Simulation summary

| formula | symmetry | method | mean linear thermal expansion coefficient at 300 K [10⁻⁶/K] | mean Grüneisen parameter at 300 K | heat capacity at constant pressure at 300 K [J/(mol K)] | entropy at 298.15 K [J/(mol K)] | experimental value |
|---|---|---|---|---|---|---|---|
| Be<sub>4</sub>SeS<sub>3</sub> | No. 215 | PBEsol | 6.144 | 0.820 | 148.56 | 133.84 | - |
| TaV2B6 | R-3m | PET-OMAD-S (machine-learned potential) | 5.246 | 1.285 | 142.02 | 114.30 | - |
| B2 ZrRu | - | PBEsol | 6.414 | 1.644 | 47.92 | 63.34 | - |
| rock-salt LiBr | No. 225 | PET-OMAD-S (machine-learned potential) | 38.37 | 1.734 | 49.94 | 72.44 | linear thermal expansion coefficient 49.8 10⁻⁶/K (300 K), Grüneisen parameter 1.94 (NaCl structure, from thermal data), heat capacity 48.1 J/(mol K) (fcc, 298 K), standard entropy 74.27 J/(mol K) (298.15 K) |
| RuAl<sub>2</sub> | No. 139 | PET-OMAD-S (machine-learned potential) | 8.945 | 1.695 | 65.91 | 67.86 | RuAl2 (orthorhombic TiSi2 type, Fddd): heat capacity 62.01 J/(mol K) (ceramic, 300 K, laser flash) |
| CsCl-type LaIn | Pm-3m | PBEsol | 11.97 | 1.394 | 50.66 | 99.32 | - |
| ScTi<sub>3</sub>N<sub>4</sub> | No. 221 | PET-OMAD-S (machine-learned potential) | 9.139 | 2.154 | 147.28 | 113.60 | - |
| NaCl-type RbI | - | PBE | 46.33 | 1.665 | 53.04 | 121.76 | linear thermal expansion coefficient 43 10⁻⁶/K (NaCl type), Grüneisen parameter 1.73 (298.15 K, thermodynamic), heat capacity 53.18 J/(mol K) (298 K), standard entropy 118 J/(mol K) (298.15 K, evaluated compilation) |